At the r²SCAN+rVV10 level, CdSnBi2 (Fm-3m) shows a wavelength (dip in reflectance) of 690 nm and a reflectance (dip in reflectance) of 60 %.
According to r²SCAN, Al5 Pd2 Y1 (Immm) has a states at the Fermi level of 0.25 per eV per atom.
At the r²SCAN with HSE06 band edges level, Sc on AlGaAs2(001) (remark: this method failed a lab check: a barrier's change between two contacts on one III–V crystal; this method failed a lab check: a barrier's change between two nitrides or other such compounds on Si or Ge) shows an electron barrier of 0.492 eV and a hole barrier of 1.25 eV.
According to r²SCAN, Cm3CoAl3Ge2 (P-62m) has a formation energy with spin-orbit coupling of -0.651 eV/atom and a states at Fermi level with spin-orbit coupling of 0.34 per eV per atom.
According to r²SCAN+rVV10 with HSE06 band edges, a film of TeO2(110) on Nd2O2S(0001) (remark: 4f levels left out) has a valence offset (film less substrate) of -0.81 eV and a conduction offset (film less substrate) of -0.58 eV.
According to PBEsol, Y3Ru2In (P4/mmm) (+2% biaxial strain in the (110) plane) has a lowest optical phonon at the zone centre (negative if imaginary) of 57.91 cm⁻¹.
At the PBEsol level, Al2B3N5 (I-4m2) shows a volume of 7.5 Å³/atom.
At the r²SCAN+U+rVV10 level, (NH4)2FeF5·H2O (Pbcn) shows a field gradient Vzz (O) of -13.2 ×10²¹ V/m², a field gradient's asymmetry (O) of 0.57, a quadrupole coupling size (O) of 8.17 MHz and a highest NQR line (O) of 2.32 MHz.
According to r²SCAN, Pd7 Se4 (P-43m) has a shear modulus of 15 GPa and a Young's modulus of 43 GPa.
According to r²SCAN, As1 O4 Ru1 (I4_1md) has a mean spins with what they induce (Ru) of 0.85 μB.
According to r²SCAN+U, Bi2 Hf1 Ni1 O6 (P2_1/c) has a magnetic moment of 0.00 μB/atom.
According to r²SCAN, Al1 Ba1 H4 I1 (C2/m) has an electron effective mass of 0.66 m_e.
According to r²SCAN+rVV10, NiTe2 (P63mc) has a volume of 23.3 Å³/atom. Measurements on NiTe2 (P-3m1) find a volume of 22.94 Å³/atom (diffraction).
At the r²SCAN level, La2Rh2In3 (C2/m) shows an interband ε2 (3 eV) of 14 and an interband ε2 (5 eV) of 7.5.
According to r²SCAN, Ba8 Ga1 Ge2 (C2/m) has a formation energy of -0.39 eV/atom.
At the r²SCAN+rVV10 with HSE06 band edges level, a TiN(100)/KSmS2(0001) Schottky contact, coincidence cell 2 (remark: this method failed a lab check: a barrier's change between two metals on one substrate; 4f levels left out) shows an electron barrier of 2.66 eV and a hole barrier of 0.426 eV.
According to r²SCAN+U+rVV10, Cu3 O4 (C2/c) has a computed least direct gap of 1.35 eV.
According to r²SCAN + SOC, SrP3 (C2/m) (remark: The undoped crystal's own electrons and holes change the coefficient by 10 μV/K or more up to 10¹⁸ per cm³ at 600 K and up to 10¹⁹ at 900 K, and the second set's often at heavier doping and lower temperature too. Those values, of which some even have their sign reversed, hang on the gap, and on giving electrons and holes the same relaxation time. r2SCAN usually makes a gap too narrow. HSE06 gives these bands a gap of 0.96 eV) has a undoped conductivity over relaxation time (third, 300 K) of 8.4e-06 ×10¹⁸ per Ω m s, a undoped conductivity over relaxation time (third, 600 K) of 0.011 ×10¹⁸ per Ω m s and a undoped conductivity over relaxation time (third, 900 K) of 0.14 ×10¹⁸ per Ω m s.
According to HSE06, F2 Yb1 (P4_2/mnm) has a computed band gap of 1.41 eV.
According to r²SCAN, ordered Ba0.4Ca0.6AlSi (P-6m2) has a states at the Fermi level per eV per atom of its element (Ba 5d) of 0.83, a states at the Fermi level per eV per atom of its element (Ca 3d) of 0.47, a states at the Fermi level per eV per atom of its element (Al 3p) of 0.22 and a states at the Fermi level per eV per atom of its element (Si 3p) of 0.18.
According to r²SCAN, BaMn3As3 (P63/m) has a field gradient Vzz (Ba) of 3.28 ×10²¹ V/m², a field gradient's asymmetry (Ba) of 0.00, a quadrupole coupling size (Ba) of 18.7 MHz, a highest NQR line (Ba) of 9.35 MHz, a field gradient Vzz (Mn) of 2.02 ×10²¹ V/m² and a field gradient's asymmetry (Mn) of 0.27.
According to r²SCAN, Au5 Co4 In1 (P4/mmm) (remark: doubtful: it relaxed to a cell whose proportions differ from the given one's by over 8%; without LO-TO splitting) has a highest zone-center phonon of 206 cm-1.
At the r²SCAN+D3(BJ)-ATM level, a selenium-for-chlorine substitution in Cl1 F2 K1 (R-3m) (1 in 8) shows a substitution energy of 0.61 eV.
According to r²SCAN+rVV10, the NaCl(100)/CeO2(110) interface, coincidence cell 2 has a work of separation of 0.400 J/m², a shortest distance across of 2.47 Å and an interface dipole of 0.431 eV.